Simulation summary

zinc-blende MgS | r2SCANh | cell volume per atom 23 Å^3/atom [experiment: MgS (Fm-3m): volume = 17.61 Å³/atom (diffraction)]
C₁₄H₁₀N₄O₃ (P1̄, No. 2) | r2SCAN+rVV10 | electron occupation of the 2p subshell per carbon atom 2.7 | occupied C 2p band center relative to the valence band maximum -5.40 eV | electron occupation of the 1s subshell per hydrogen atom 0.6 | occupied H 1s band center relative to the valence band maximum -6.64 eV | electron occupation of the 2p subshell per oxygen atom 4.5 | occupied O 2p band center relative to the valence band maximum -4.23 eV
VN(100) on a KAuO₂(010) substrate | r2SCAN+rVV10 (remark: this method failed a lab check: work of separation) | ideal work of separation 0.32 J/m^2
Er₄RhIn (F4̄3m, No. 216) | r2SCAN | elastic stiffness constant C11 118 GPa | elastic stiffness constant C12 45.8 GPa | elastic stiffness constant C44 35.6 GPa
Pu₂H₃Cl (P3̄m1, No. 164) | HSE06 | calculated band-gap energy 1.1 eV
PrCuSe₂ (P2₁/c, No. 14) | r2SCAN | static dielectric constant ε_0 20
perovskite-type GdRh₃B | r2SCAN | main component V_zz of the EFG tensor at Gd 0.00 ×10²¹ V/m² | main component V_zz of the EFG tensor at Rh -4.35 ×10²¹ V/m² | asymmetry parameter η of the Rh EFG tensor 0.00 | main component V_zz of the EFG tensor at B 0.00 ×10²¹ V/m²
In₂GeTe₄ (I4̄, No. 82) | r2SCAN+SOC (remark: The undoped crystal's own electrons and holes change the coefficient by 10 μV/K or more up to 10¹⁸ per cm³ at 600 K and up to 10¹⁹ at 900 K, and the second set's often at heavier doping and lower temperature too. Those values, of which some even have their sign reversed, hang on the gap, and on giving electrons and holes the same relaxation time. r2SCAN usually makes a gap too narrow. HSE06 gives these bands a gap of 0.99 eV) | Seebeck coefficient at zero doping and 600 K with 1/τ(E) ∝ DOS(E) -250 uV/K | Seebeck coefficient at zero doping and 900 K with 1/τ(E) ∝ DOS(E) -105 uV/K
Mn₂Fe₂Co₂GaAl (P4̄m2, No. 115) | r2SCAN | maximum ρλ over the transport axes 14.9 ×10⁻¹⁶ Ω m² | spin polarisation of the current 88 %
VSbS₃ (Pnma, No. 62) | r2SCAN+rVV10 | elastic stiffness constant C44 28.2 GPa | elastic stiffness constant C55 24.1 GPa | elastic stiffness constant C66 50.5 GPa
Ta4SnC2As (P-6m2) | r2SCAN | average net Bader charge per Ta atom 1.49 e | average net Bader charge per Sn atom -0.70 e | average net Bader charge per C atom -2.02 e | average net Bader charge per As atom -1.22 e
Y₄InN₃ (101̄2) surface (P6₃/mmc, No. 194) | r2SCAN | surface energy 1.4 J/m^2
SrLaAuTe₂Se (Cmcm, No. 63) | r2SCAN+SOC (remark: The undoped crystal's own electrons and holes change the coefficient by 10 μV/K or more up to 10¹⁸ per cm³ at 900 K, and the second set's often at heavier doping and lower temperature too. Those values hang on the gap, and on giving electrons and holes the same relaxation time. r2SCAN usually makes a gap too narrow) | undoped electrical conductivity over relaxation time along the a axis at 600 K 0.00020 ×10¹⁸ per Ω m s | undoped electrical conductivity over relaxation time along the a axis at 900 K 0.012 ×10¹⁸ per Ω m s | ratio of b-axis electrical conductivity to relaxation time at 600 K without doping 0.00011 ×10¹⁸ per Ω m s | ratio of b-axis electrical conductivity to relaxation time at 900 K without doping 0.0068 ×10¹⁸ per Ω m s | intrinsic c-axis conductivity normalised by the relaxation time τ at 600 K 8.9e-05 ×10¹⁸ per Ω m s | intrinsic c-axis conductivity normalised by the relaxation time τ at 900 K 0.0050 ×10¹⁸ per Ω m s
Mg4In5Sn (P4/mmm) | r2SCAN | ε_2^inter(3 eV) 6.1 | ε_2^inter(5 eV) 1.1
L12 Ni3Fe (Pm-3m), -3% uniaxial strain along [110] | LDA | net spin moment 1.1 μB per atom [experiment: unstrained Ni3Fe (Pm-3m): saturation moment per atom = 1.183 μB (magnetic induction)]
Hf₄ZnGeC₂ (P6̄m2, No. 187) | r2SCAN | maximum ρλ over the transport axes 91.6 ×10⁻¹⁶ Ω m²
La3Ir2Ga9 (Immm) | r2SCAN | electron occupation of the 4s subshell per gallium atom 1.0 | band center ε_4s − E_F of occupied Ga states -6.82 eV | electron occupation of the 4p subshell per gallium atom 2.0 | band center ε_4p − E_F of occupied Ga states -3.33 eV
Sr₂La₂As₃ (R3̄m, No. 166) | r2SCAN+rVV10 (remark: the magnetic order is undecided) | net spin moment 0.1 μB per atom
LiKSO4 (I-4) | PBEsol+D3 | lowest ω_opt(Γ) (< 0 if imaginary) -44.42 cm-1
Tl₄UO₅ (I4/m, No. 87) | r2SCAN | ratio of bulk modulus to shear modulus 2.07 | compressional wave velocity 2.66 km/s | v_t 1.44 km/s | Debye sound velocity v_D 1.61 km/s | T_Debye 177 K | minimum lattice thermal conductivity 0.42 W/(m·K)
Ti₁₆Fe₃₁Ga₁₆ (I4̄3m, No. 217), no spin | r2SCAN | cell volume per atom 12 Å^3/atom
cubic double perovskite Ba₂GdNbO₆ | r2SCAN | average Bader volume of Ba 23.5 Å3 | average Bader volume of Gd 13.7 Å3 | average Bader volume of Nb 8.7 Å3 | average Bader volume of O 14.2 Å3
RbLiCu₂Cl₄ (I222, No. 23) | r2SCAN+rVV10 | cell volume per atom 24 Å^3/atom
InAlS₃ (Cmc2₁, No. 36) | r2SCAN+rVV10 | magnitude of the Al quadrupole coupling constant 5.55 MHz | max. NQR freq. (Al) 1.63 MHz